Calculated properties

According to MACE-MPA-0 (machine-learned potential), Zr2Ir3CuSi4 in P-4m2 (+2% biaxial strain in the (001) plane) has an energy relative to the unstrained structure of 2.913 meV atom⁻¹ and an average in-plane normal stress (+ tensile, − compressive) of 1.679 GPa. According to r²SCAN, the D023 MnPd₃ (101) surface in I4/mmm, no. 139 (a half layer of Pd termination above Mn, Pd and Pd) has a displacement of surface palladium atoms away from the middle of the slab of -0.08 angstrom. At the r2SCAN+SOC level, ordered Zr₀.₅Ti₀.₅S₂ in P2/m, no. 10 shows a VB spin splitting of 0.00 meV, a valence-band spin-splitting constant of 0.00 eV Å, a spin-orbit-induced spin splitting in the conduction band of 0.00 meV and a spin-splitting coefficient α_CB of 0.00 eV Å. At the HSE06 level, Sc₂Te₃ (scandium(III) telluride) in P1̄, no. 2 shows a calculated E_g^dir of 1.32 eV, a calculated band gap including spin-orbit coupling of 0.42 eV and a calculated direct band gap with SOC of 0.98 eV. According to MEAM (force field), L12-ordered CoPt₃ (+0.75% axial strain in the [110] direction) has an atomic volume of 14.4 Å^3/atom. As measured, unstrained CoPt3 (Pm-3m) has a volume of 14.06 Å³/atom (diffraction). According to GGA-PBEsol, Cd₄Co in I4/m, no. 87 (biaxially strained by +1.5% in the (001) plane) has a softest optical mode frequency at q = 0 (negative if unstable) of 46.46 cm⁻¹. At the r²SCAN level, Zr₂Rh₃In in P3̄m1, no. 164 shows an imaginary part of the interband dielectric function at 0.5 eV of 69, an imaginary part of the interband dielectric function at 0.75 eV of 32, an imaginary part of the interband dielectric function at 1 eV of 19, an imaginary part of the interband dielectric function at 1.25 eV of 16, an imaginary part of the interband dielectric function at 1.5 eV of 15 and an imaginary part of the interband dielectric function at 2 eV of 12. According to r2SCAN+rVV10, K₂Ce₂S₅ in Cmce, no. 64 has an electron effective mass m_e* along the c direction of 13 m0 and an electron effective mass along [010] of 13 m0. According to r2SCAN+rVV10, C₁₃H₁₄ClN₃O₂ in P2₁, no. 4 has an average Bader volume per C atom of 8.7 Å^3, an average Bader volume per H atom of 6.3 Å^3, an average Bader volume per O atom of 17.3 Å^3, an average Bader volume per N atom of 14.1 Å^3 and an average Bader volume per Cl atom of 30.1 Å^3. According to r2SCAN+rVV10, RbAgSnBr₄ in P2₁/m, no. 11 has an E_hull of 79 meV atom⁻¹, a cohesive energy of the solid of 2.92 eV atom⁻¹, a density ρ of 4.67 g cm⁻³ and a formation energy with SOC of -0.998 eV atom⁻¹. At the r2SCAN+rVV10 level, the LiAgIn₂S₄ (110) surface in I4̄, no. 82 shows a γ_surf of 0.63 J/m². According to r2SCAN+SOC, TaVMn₂Fe₂Ge₂ in P4̄m2, no. 115 has an orbital magnetic moment of iron with spins along the a axis of 0.080 μB. At the WC level, CaNa₂I₄ in C2/m, no. 12 (remark: doubtful) shows an electron effective mass m* of 0.78 m0. According to GGA-PBEsol, ordered MgSn₀.₅Si₀.₅N₂ in I4̄2m, no. 121 (-1.5% axial strain in the [100] direction) has a softest optical mode frequency at q = 0 (negative if unstable) of 198.5 cm⁻¹, a relative permittivity ε_r (electronic contribution, averaged over directions) of 5.424 and an isotropically averaged refractive index n(λ → ∞) of 2.329. According to r²SCAN, Ni₂GaAl₄ in R3̄m, no. 166 has an average Bader volume per Ni atom of 26.4 Å^3, an average Bader volume per Ga atom of 21.4 Å^3 and an average Bader volume per Al atom of 8.8 Å^3. At the r²SCAN level, Re₂Si in I4/mmm, no. 139 (remark: with spin-orbit coupling) shows a formation energy ΔE_cp relative to the most competing phases of 45 meV atom⁻¹.